Within MACE-MPA-0 (machine-learned potential), cubic Bi1 La1 Pt1 (F-43m) (in the DyPtBi lattice) is found to have a shear modulus (VRH average) of 36.61 GPa, an E_Hill of 100.8 GPa, an elastic constant C11 of 205.1 GPa, an elastic constant C12 of 100.8 GPa, an elastic constant C44 of 28.79 GPa and a Poisson's ratio (Hill) of 0.376.

B1 MgS was studied in PBEsol, where its shear modulus (VRH average) equals 55.18 GPa, its E_Hill equals 134.3 GPa, its elastic constant C11 equals 154.4 GPa, its elastic constant C12 equals 41.51 GPa, its elastic constant C44 equals 54.37 GPa and its Poisson's ratio (Hill) equals 0.217.

Within PBEsol, rhombohedral Bi (R-3m) is found to have a shear modulus (VRH average) of 14.60 GPa, an E_Hill of 38.93 GPa, an elastic constant C11 of 77.07 GPa, an elastic constant C12 of 30.35 GPa, an elastic constant C13 of 27.31 GPa and an elastic constant C33 of 43.22 GPa. Experiment gives it a shear modulus of 12 GPa, a Young's modulus of 33 GPa (rhomboedrisch), a C11 of 62.8 GPa (single crystal, 298 K), a C12 of 24.5 GPa (α-As type), a C13 of 24.5 GPa (301 K) and a C33 of 37.9 GPa (α-As type).

rock-salt LaAs was studied in r2SCAN, where its shear modulus (VRH average) equals 43.86 GPa, its E_Hill equals 108.8 GPa, its elastic constant C11 equals 158.3 GPa, its elastic constant C12 equals 25.61 GPa, its elastic constant C44 equals 33.05 GPa and its Poisson's ratio (Hill) equals 0.240.

Within PBEsol, InAlN2 (P3m1) is found to have a shear modulus (VRH average) of 76.03 GPa, an E_Hill of 197.3 GPa, an elastic constant C11 of 264.0 GPa, an elastic constant C12 of 109.6 GPa and an elastic constant C13 of 96.19 GPa.

trigonal Al1 Ba1 H1 Si1 (P3m1) was studied in PET-OMAD-S (machine-learned potential), where its shear modulus (VRH average) equals 36.91 GPa, its E_Hill equals 88.61 GPa, its elastic constant C11 equals 120.2 GPa, its elastic constant C12 equals 33.33 GPa, its elastic constant C13 equals 25.48 GPa and its elastic constant C33 equals 60.78 GPa.

tetragonal Bi2 Ga2 In1 P1 (I-4m2) was studied in PET-OMat-S (machine-learned potential), where its shear modulus (VRH average) equals 16.48 GPa, its E_Hill equals 43.36 GPa, its elastic constant C11 equals 60.18 GPa, its elastic constant C12 equals 24.54 GPa, its elastic constant C13 equals 32.74 GPa and its elastic constant C33 equals 52.11 GPa.

rhombohedral In2 S3 (R-3c) was studied in PET-OMAD-S (machine-learned potential), where its shear modulus (VRH average) equals 24.30 GPa, its E_Hill equals 65.97 GPa, its elastic constant C11 equals 121.1 GPa, its elastic constant C12 equals 69.73 GPa, its elastic constant C13 equals 52.38 GPa and its elastic constant C33 equals 107.8 GPa.

Within PBEsol, CsCl-type CsI is found to have a shear modulus (VRH average) of 7.93 GPa, an E_Hill of 19.71 GPa, an elastic constant C11 of 24.94 GPa, an elastic constant C12 of 6.76 GPa and an elastic constant C44 of 7.23 GPa. In experiments on it, the shear modulus is 7.1 GPa (cubic, polycrystal, 293 K), the Young's modulus is 18 GPa (cubic, polycrystal, 293 K), the C11 is 27.4 GPa (at 4.2 K, on a single crystal), the C12 is 6.61 GPa (CsCl type, single crystal, 298 K, adiabatic) and the C44 is 6.29 GPa (CsCl type, single crystal, 298 K, adiabatic).

cubic Cu2 Sc1 Y1 (Fm-3m) was studied in PET-OMAD-S (machine-learned potential), where its shear modulus (VRH average) equals 29.41 GPa, its E_Hill equals 78.65 GPa, its maximum zone-centre vibrational frequency of the computational cell equals 202.4 cm^-1, its excess enthalpy over a mechanical mixture of Pm-3m YCu and Pm-3m ScCu equals 22.48 meV atom⁻¹, its Poisson's ratio (Hill) equals 0.337 and its longitudinal sound velocity v_l (polycrystalline) equals 4.504 km/s.

hexagonal ordered Hf0.25Ti0.75B2 (P6/mmm) was studied in PET-OMAD-S (machine-learned potential), where its shear modulus (VRH average) equals 232.6 GPa, its E_Hill equals 518.4 GPa, its elastic constant C11 equals 588.4 GPa, its elastic constant C12 equals 41.11 GPa, its elastic constant C13 equals 93.85 GPa and its elastic constant C33 equals 399.1 GPa.

NaCl-type NaBr was studied in PBE, where its shear modulus (VRH average) equals 11.28 GPa, its E_Hill equals 28.33 GPa, its elastic constant C11 equals 38.42 GPa, its elastic constant C12 equals 9.87 GPa, its elastic constant C44 equals 9.63 GPa and its Poisson's ratio (Hill) equals 0.256. Experimentally, it has a shear modulus of 11 GPa (cubic, 293 K, polycrystal average from single-crystal data), a Young's modulus of 29 GPa, a C11 of 48 GPa (4.2 K), a C12 of 10.01 GPa (300 K), a C44 of 10.17 GPa (single crystal, 240 K) and a Poisson's ratio of 0.27 (single crystal, 300 K, isotropic average of handbook single-crystal elastic constants).

Within PBEsol, 3R-CuAlO2 is found to have a shear modulus (VRH average) of 82.26 GPa, an E_Hill of 214.5 GPa, an elastic constant C11 of 301.9 GPa, an elastic constant C12 of 77.06 GPa and an elastic constant C33 of 580.8 GPa.

Cs3RbF4 (Pm-3m) was studied in PET-OMAD-S (machine-learned potential), where its shear modulus (VRH average) equals 11.72 GPa, its E_Hill equals 30.30 GPa, its maximum zone-centre vibrational frequency of the computational cell equals 148.3 cm^-1, its excess enthalpy over a mechanical mixture of Fm-3m CsF and Fm-3m RbF equals 8.827 meV atom⁻¹, its Poisson's ratio (Hill) equals 0.292 and its longitudinal sound velocity v_l (polycrystalline) equals 2.952 km/s.

rock-salt NbC (Fm-3m) was studied in PET-MAD-S 1.6 (machine-learned potential), where its shear modulus (VRH average) equals 104.5 GPa, its E_Hill equals 269.5 GPa, its elastic constant C11 equals 495.4 GPa, its elastic constant C12 equals 71.99 GPa, its elastic constant C44 equals 62.39 GPa and its Poisson's ratio (Hill) equals 0.289. Experimentally, NbC (Fm-3m) has a shear modulus of 200 GPa (cubic, 293 K), a Young's modulus of 580 GPa, a C11 of 620 GPa (rock salt, single crystal), a C12 of 200 GPa (rock salt, single crystal), a C44 of 150 GPa (rock salt, single crystal) and a Poisson's ratio of 0.22 (cubic, 293 K).

Within PET-OMat-S+D3(BJ) (machine-learned potential), half-Heusler TiCoAs is found to have a shear modulus (VRH average) of 90.84 GPa, an E_Hill of 232.2 GPa, an elastic constant C11 of 288.7 GPa, an elastic constant C12 of 117.0 GPa, an elastic constant C44 of 94.34 GPa and a Poisson's ratio (Hill) of 0.278.

ordered chalcopyrite ZnSnP2 was studied in PET-OMAD-S (machine-learned potential), where its shear modulus (VRH average) equals 35.94 GPa, its E_Hill equals 92.07 GPa, its elastic constant C11 equals 100.2 GPa, its elastic constant C12 equals 54.11 GPa, its elastic constant C13 equals 54.75 GPa and its elastic constant C33 equals 103.1 GPa.

NaCl-type RbBr (under 4.5 GPa) was studied in PBE, where its shear modulus (VRH average) equals 8.44 GPa, its E_Hill equals 23.27 GPa, its elastic constant C11 equals 77.14 GPa, its elastic constant C12 equals 9.16 GPa and its elastic constant C44 equals 1.48 GPa. In experiments on RbBr (NaCl structure, Fm-3m) at ambient pressure, the Young's modulus is 16.71 GPa (polycrystal, 298 K, Voigt-Reuss-Hill average of single-crystal constants, from single-crystal elastic constants) and the C12 is 4.74 GPa (single crystal, 4.2 K, adiabatic). In experiments on RbBr (cubic, Fm-3m) at ambient pressure, the C11 is 31.52 GPa (single crystal, 300 K). In experiments on RbBr (rock salt, Fm-3m) at ambient pressure, the shear modulus is 6.46 GPa (single crystal, 300 K, Hill average of measured single-crystal constants, ultrasonic pulse) and the C44 is 3.85 GPa (single crystal).

Within PET-OMAD-S (machine-learned potential), rhombohedral B6 Nb1 Ta2 (R-3m) is found to have a shear modulus (VRH average) of 186.4 GPa, an E_Hill of 452.6 GPa, a maximum zone-centre vibrational frequency of the computational cell of 785.8 cm^-1, an excess enthalpy over a mechanical mixture of P6/mmm TaB2 and P6/mmm NbB2 of -4.758 meV atom⁻¹, a Poisson's ratio (Hill) of 0.214 and a longitudinal sound velocity v_l (polycrystalline) of 6.956 km/s.

Within PET-OMat-S+D3(BJ) (machine-learned potential), cubic Mg3 Pb1 Se4 (P-43m) is found to have a shear modulus (VRH average) of 2.53 GPa, an E_Hill of 7.43 GPa, an elastic constant C11 of 49.60 GPa, an elastic constant C12 of 38.08 GPa, an elastic constant C44 of 1.35 GPa and a Poisson's ratio (Hill) of 0.470.

Within PBEsol, rock-salt CsCl (Fm-3m) is found to have a shear modulus (VRH average) of 6.71 GPa, an E_Hill of 17.50 GPa, an elastic constant C11 of 34.34 GPa, an elastic constant C12 of 5.05 GPa and an elastic constant C44 of 3.74 GPa. In experiments on CsCl (CsCl type, Pm-3m), the shear modulus is 9.91 GPa (293 K, Hill average from single-crystal constants, ultrasonic pulse). In experiments on CsCl (Pm-3m), the Young's modulus is 25 GPa.

cubic Al1 Sb1 (F-43m) ((001) in-plane biaxial strain of +1%) was studied in PBEsol, where its shear modulus (VRH average) equals 29.05 GPa, its E_Hill equals 73.40 GPa, its energy relative to the unstrained structure equals 1.372 meV atom⁻¹, its half-trace of the in-plane stress tensor (compression negative) equals 0.782 GPa and its Poisson's ratio (Hill) equals 0.264. Experiment gives unstrained Al1 Sb1 (F-43m) a Poisson's ratio of 0.268 (isotropic average of measured elastic constants). Experiment gives unstrained Al1 Sb1 (zincblende, F-43m) a shear modulus of 31.1 GPa (isotropic polycrystal average) and a Young's modulus of 79.4 GPa (isotropic polycrystal average).

Na4HI3 (Pm-3m) was studied in PET-OMAD-S (machine-learned potential), where its shear modulus (VRH average) equals 9.91 GPa, its E_Hill equals 24.90 GPa, its maximum zone-centre vibrational frequency of the computational cell equals 249.5 cm^-1, its Poisson's ratio (Hill) equals 0.256, its longitudinal sound velocity v_l (polycrystalline) equals 3.051 km/s and its v_t (polycrystal) equals 1.746 km/s.

Within PET-OMAD-S (machine-learned potential), PbS (Fm-3m) (on the lattice of PbSe) is found to have a shear modulus (VRH average) of 21.62 GPa, an E_Hill of 54.35 GPa, an elastic constant C11 of 87.28 GPa, an elastic constant C12 of 12.19 GPa, an elastic constant C44 of 14.69 GPa and a Poisson's ratio (Hill) of 0.257. Measurements on unstrained PbS (Fm-3m) find a Young's modulus of 68.95 GPa (polycrystal, resonant ultrasound spectroscopy), a C11 of 124 GPa and a C44 of 25 GPa (single crystal). Measurements on unstrained PbS (galena, Fm-3m) find a shear modulus of 32.6 GPa (isotropic mean value for mineral) and a C12 of 29.8 GPa (single crystal, 298 K). Measurements on unstrained PbS (rock salt, Fm-3m) find a Poisson's ratio of 0.28 (ultrasonic sound velocity).

Within MACE-MPA-0 (machine-learned potential), monoclinic Nb1 O8 Ti3 (Cm) is found to have a shear modulus (VRH average) of 48.98 GPa, an E_Hill of 132.5 GPa, a Poisson's ratio (Hill) of 0.353, a longitudinal sound velocity v_l (polycrystalline) of 7.398 km/s, a v_t (polycrystal) of 3.530 km/s and a Debye temperature Θ_D from the average sound velocity of 504.9 K.

tetragonal Bi1 Ca2 N1 Sr1 (P4/mmm) was studied in PBEsol, where its shear modulus (VRH average) equals 45.80 GPa, its E_Hill equals 107.4 GPa, its maximum zone-centre vibrational frequency of the computational cell equals 408.7 cm^-1, its Poisson's ratio (Hill) equals 0.173, its longitudinal sound velocity v_l (polycrystalline) equals 4.677 km/s and its v_t (polycrystal) equals 2.942 km/s.

ZrVB2 (P4/mmm) was studied in SevenNet-l3i5 (machine-learned potential), where its shear modulus (VRH average) equals 104.3 GPa, its E_Hill equals 257.2 GPa, its elastic constant C11 equals 320.7 GPa, its elastic constant C12 equals 185.3 GPa, its elastic constant C13 equals 3.48 GPa and its elastic constant C33 equals 423.5 GPa.

BGaP2 (P-4m2) was studied in LDA, where its shear modulus (VRH average) equals 87.22 GPa, its E_Hill equals 211.8 GPa, its elastic constant C11 equals 245.2 GPa, its elastic constant C12 equals 37.85 GPa and its elastic constant C13 equals 77.51 GPa.

Within PET-OMAD-S (machine-learned potential), C15 LuRh2 (Fd-3m) is found to have a shear modulus (VRH average) of 65.83 GPa, an E_Hill of 174.9 GPa, an elastic constant C11 of 234.2 GPa, an elastic constant C12 of 137.6 GPa, an elastic constant C44 of 81.03 GPa and a Poisson's ratio (Hill) of 0.328.

hexagonal B8 Hf1 Nb3 (P6/mmm) was studied in PET-OMAD-S (machine-learned potential), where its shear modulus (VRH average) equals 192.4 GPa, its E_Hill equals 461.3 GPa, its elastic constant C11 equals 544.9 GPa, its elastic constant C12 equals 90.61 GPa, its elastic constant C13 equals 176.8 GPa and its elastic constant C33 equals 341.6 GPa.

B1 RbF was studied in PBE, where its shear modulus (VRH average) equals 13.25 GPa, its E_Hill equals 33.77 GPa, its elastic constant C11 equals 49.83 GPa, its elastic constant C12 equals 12.52 GPa, its elastic constant C44 equals 10.50 GPa and its maximum zone-centre vibrational frequency of the computational cell equals 162.5 cm^-1. Experimentally, it has a shear modulus of 12.84 GPa (NaCl structure, polycrystal, 298 K, Voigt-Reuss-Hill average of single-crystal constants, from single-crystal elastic constants), a Young's modulus of 33.35 GPa (NaCl structure, polycrystal, 298 K, Voigt-Reuss-Hill average of single-crystal constants, from single-crystal elastic constants), a C11 of 57 GPa (rock salt, single crystal), a C12 of 13.95 GPa (NaCl structure, single crystal, 298 K, adiabatic, ultrasonic) and a C44 of 9.3 GPa (NaCl type, single crystal, 298 K).

hexagonal Rh1 Ru3 (P-6m2) was studied in MACE-MPA-0 (machine-learned potential), where its shear modulus (VRH average) equals 191.8 GPa, its E_Hill equals 483.6 GPa, its elastic constant C11 equals 642.1 GPa, its elastic constant C12 equals 206.3 GPa, its elastic constant C13 equals 188.0 GPa and its elastic constant C33 equals 584.8 GPa.